Researchers measured AgCoF3 (Pm-3m, 5 atoms per cell, powder) and found that its volume of the conventional unit cell is 63 Å³.
When MnO (rock-salt, Fm-3m, 8 atoms per cell, listed as Mn1-xO) is measured, the volume of the conventional unit cell is 88 Å³.
When NaNi3P4H8NO16 (C2/c, Z = 4, diffraction) is measured, the volume of the conventional unit cell is 1310 Å³.
Researchers measured LiTl (CsCl type, Pm-3m, Z = 1) and found that its volume of the conventional unit cell is 41 Å³.
When LaSe (Fm-3m, 8 atoms per cell, diffraction) is measured, the volume of the conventional unit cell is 222 Å³.
When TbTlPd (P-62m, Z = 3, diffraction) is measured, the volume of the conventional unit cell is 196 Å³.
Researchers measured B2Pb4O7 (Aea2, 104 atoms per cell, 296 K, diffraction) and found that its volume of the conventional unit cell is 1660 Å³.
When LuMn6Ge6 (P6/mmm, Z = 1) is measured, the volume of the conventional unit cell is 191 Å³.
When CuH5C2IN (C2/c, Z = 8, 293 K, diffraction) is measured, the volume of the conventional unit cell is 974 Å³.
Researchers measured C2H5O3N4 (P-1, 56 atoms per cell, 150 K, diffraction) and found that its volume of the conventional unit cell is 504 Å³.
Researchers measured SmCo9Si4 (I4/mcm, Z = 4, diffraction) and found that its volume of the conventional unit cell is 697 Å³.
When CsVBr3 (CsNiCl3 type, P63/mmc, Z = 2) is measured, the volume of the conventional unit cell is 313 Å³.